Calculated properties

According to r²SCAN, Ca2Pm3Tl4 (space group P-3m1) (remark: 4f levels left out) has an energy above hull of 54 meV/atom, a states at Fermi level of 0.58 per eV per atom, an unenhanced Sommerfeld coefficient of 12.33 mJ/(mol K²), a density of 8.26 g/cm³ and a formation energy with spin-orbit coupling of -0.491 eV/atom.

According to PBEsol+DMFT, the (110) surface of TiAu2Cu (space group P4/mmm) (8.4 Å film) has an electronic heat capacity coefficient γ of 18.156 mJ/(mol K²).

At the r²SCAN level, Zr3GeO (space group Cmcm) shows an energy above hull of 27 meV/atom, a cohesive energy of 6.38 eV/atom, a states at Fermi level of 0.35 per eV per atom, an unenhanced Sommerfeld coefficient of 4.15 mJ/(mol K²) and a density of 7.17 g/cm³.

At the PBEsol+DMFT level, the (111) surface of Ti6Sn2O (space group Fm-3m) (4.8 Å film) shows an electronic heat capacity coefficient γ of 32.256 mJ/(mol K²).

At the r²SCAN level, MgIr3 (space group Cmmm) shows an energy above hull of 64 meV/atom, a cohesive energy of 5.99 eV/atom, a states at Fermi level of 0.76 per eV per atom, an unenhanced Sommerfeld coefficient of 7.12 mJ/(mol K²), a density of 17.31 g/cm³ and a formation energy with spin-orbit coupling of -0.219 eV/atom.

According to r²SCAN, BaAl4O7 (space group Pmn21) has a vibrational entropy (50 K) of 20 J/(mol K), a vibrational entropy (100 K) of 59 J/(mol K), a vibrational entropy (200 K) of 139 J/(mol K), a vibrational entropy (298 K) of 209 J/(mol K), a vibrational entropy (600 K) of 374 J/(mol K) and a vibrational entropy (1000 K) of 516 J/(mol K).

According to r²SCAN, La2YCoIn (space group P4/mmm) has an energy above hull of 81 meV/atom, a cohesive energy of 4.10 eV/atom, a states at Fermi level of 0.87 per eV per atom, an unenhanced Sommerfeld coefficient of 10.30 mJ/(mol K²) and a density of 6.24 g/cm³.

At the r²SCAN level, Y3Pd2PtIn3 (space group P-62m) shows an energy above hull of 32 meV/atom, a cohesive energy of 4.67 eV/atom, a states at Fermi level of 0.90 per eV per atom, an unenhanced Sommerfeld coefficient of 18.99 mJ/(mol K²), a density of 8.62 g/cm³ and a formation energy with spin-orbit coupling of -0.951 eV/atom.

At the r2SCAN+rVV10, harmonic, at constant volume level, BaAg4Te3 (space group P4/mmm) shows a harmonic heat capacity at 298 K by r2SCAN of 196.8 J/(mol K).

At the r²SCAN level, Y3Au2Al (space group P4/mmm) shows an energy above hull of 41 meV/atom, a cohesive energy of 4.56 eV/atom, a states at Fermi level of 0.48 per eV per atom, an unenhanced Sommerfeld coefficient of 6.84 mJ/(mol K²), a density of 8.19 g/cm³ and a formation energy with spin-orbit coupling of -0.777 eV/atom.

At the r²SCAN level, CrMnIr4Ga2 (space group P4/mmm) shows an energy above hull of 0.0 meV/atom, a cohesive energy of 5.55 eV/atom, a states at Fermi level of 0.40 per eV per atom, an unenhanced Sommerfeld coefficient of 7.52 mJ/(mol K²), a density of 15.25 g/cm³ and a formation energy with spin-orbit coupling of -0.420 eV/atom.

According to r²SCAN, La3CO2 (space group Immm) has an energy above hull of 0.0 meV/atom, a cohesive energy of 6.35 eV/atom, a states at Fermi level of 0.26 per eV per atom, an unenhanced Sommerfeld coefficient of 3.66 mJ/(mol K²) and a density of 6.93 g/cm³.

At the PBEsol+DMFT level, FeZn6 (space group Fm-3m) shows an electronic heat capacity coefficient γ of 13.776 mJ/(mol K²).

At the r²SCAN level, Cu3Te2 (space group P4mm) shows an energy above hull of 39 meV/atom, a cohesive energy of 3.29 eV/atom, a states at Fermi level of 0.37 per eV per atom, an unenhanced Sommerfeld coefficient of 4.30 mJ/(mol K²), a density of 7.55 g/cm³ and a formation energy with spin-orbit coupling of -0.042 eV/atom.

According to r²SCAN, Sc2IrIn8 (space group P4/mmm) has an energy above hull of 0.0 meV/atom, a cohesive energy of 3.52 eV/atom, a states at Fermi level of 0.37 per eV per atom, an unenhanced Sommerfeld coefficient of 9.7 mJ/(mol K²), a density of 8.15 g/cm³ and a formation energy with spin-orbit coupling of -0.397 eV/atom.

At the r²SCAN level, ScMn6Sn4Ge2 (space group P6/mmm) shows an energy above hull of 13 meV/atom, a cohesive energy of 3.61 eV/atom, a states at Fermi level of 0.55 per eV per atom, an unenhanced Sommerfeld coefficient of 17.0 mJ/(mol K²), a density of 7.34 g/cm³ and a formation energy with spin-orbit coupling of -0.211 eV/atom.

According to r²SCAN, Ag2In2GeS6 (space group Cc) has an isochoric heat capacity (50 K) of 97 J/(mol K), an isochoric heat capacity (100 K) of 163 J/(mol K), an isochoric heat capacity (200 K) of 229 J/(mol K), an isochoric heat capacity (298 K) of 251 J/(mol K), an isochoric heat capacity (600 K) of 268 J/(mol K) and an isochoric heat capacity (1000 K) of 272 J/(mol K).

At the r2SCAN+rVV10 level, amorphous (In2O3)0.739(ZnO)0.261 (remark: a learned potential made the glass) shows a vibrational entropy at 300 K of 2.75 k_B per atom and a zero-point energy of 59.1 meV/atom.

At the PBEsol+DMFT level, Sr2Ru (space group Fm-3m) shows an electronic heat capacity coefficient γ of 6.492 mJ/(mol K²).

At the r²SCAN level, Ti4Ga2CO (space group P-3m1) shows an energy above hull of 62 meV/atom, a cohesive energy of 5.57 eV/atom, a states at Fermi level of 0.39 per eV per atom, an unenhanced Sommerfeld coefficient of 7.28 mJ/(mol K²) and a density of 5.64 g/cm³.

At the r²SCAN level, hcp Ru (space group P63/mmc) shows a mean linear thermal expansion coefficient at 300 K of 6.036 10⁻⁶/K, a thermal expansion coefficient across the c axis at 300 K of 5.619 10⁻⁶/K, a thermal expansion coefficient along the c axis at 300 K of 6.872 10⁻⁶/K, a mean Grüneisen parameter at 300 K of 2.130, a heat capacity at constant pressure at 300 K of 23.86 J/(mol K) and an entropy at 298.15 K of 28.00 J/(mol K). Experiment gives Ru (P63/mmc) a linear thermal expansion coefficient of 6.4 10⁻⁶/K (polycrystal, 298 K, CRC Handbook value), a linear thermal expansion coefficient of 6.7 10⁻⁶/K (hcp, in the basal plane, 300 K), a linear thermal expansion coefficient of 8.8 10⁻⁶/K (hexagonal, along c, 323 K), a heat capacity of 24.2 J/(mol K) (298 K) and a standard entropy of 28.53 J/(mol K) (hcp, 298 K).

At the PBEsol+DMFT level, NbInSn (space group Cmcm) shows an electronic heat capacity coefficient γ of 3.057 mJ/(mol K²).

According to r2SCAN, harmonic, Sr4H2O3 (space group R-3m) has a ratio of the lowest phonon gap's upper edge to its lower (1 if there is no gap) by r2SCAN of 1.43, a zero-point energy by r2SCAN of 66.1 meV per atom and a vibrational entropy at 298 K by r2SCAN of 214.2 J/(mol K).

According to r²SCAN, BaCa2LaAu4 (space group R-3m) has an energy above hull of 51 meV/atom, a cohesive energy of 3.78 eV/atom, a states at Fermi level of 0.56 per eV per atom, an unenhanced Sommerfeld coefficient of 10.56 mJ/(mol K²), a density of 8.73 g/cm³ and a formation energy with spin-orbit coupling of -0.801 eV/atom.